Calculations on orthorhombic Ni2 Pd1 Zn8 [Cmmm] with r2SCAN yield an average volume per atom of 14 Å^3/atom.
Calculations on tetragonal Hf1 Pd2 Zn3 [P4mm] with r2SCAN yield an average volume per atom of 15 Å^3/atom.
With PBEsol, we obtain for tetragonal Co1 Hf2 In1 [P4/mmm] ((001)-layered antiferromagnetic order) an average volume per atom of 18 Å^3/atom.
In the lab, RuS2 (Pa-3) shows a volume of 14.72 Å³/atom (diffraction). Calculations on laurite (ruthenium(IV) sulfide) with PBEsol yield an average volume per atom of 14 Å^3/atom.
With r²SCAN+rVV10, we obtain for AuSiNS [I4/mmm] an average volume per atom of 14 Å^3/atom.
With r2SCAN, we obtain for orthorhombic Ga37 Nb9 Ti9 Zn17 [Cmmm] (nonmagnetic calculation) an average volume per atom of 15 Å^3/atom.
In experiments on unstrained Ni2B (I4/mcm), the volume is 8.82 Å³/atom (diffraction). Calculations on tetragonal dinickel boride [I4/mcm] (under biaxial strain of -2% in the (001) plane) with PBEsol yield an average volume per atom of 8 Å^3/atom.
Calculations on cubic Al1 Ca1 Zn1 [F-43m] with r2SCAN yield an average volume per atom of 24 Å^3/atom.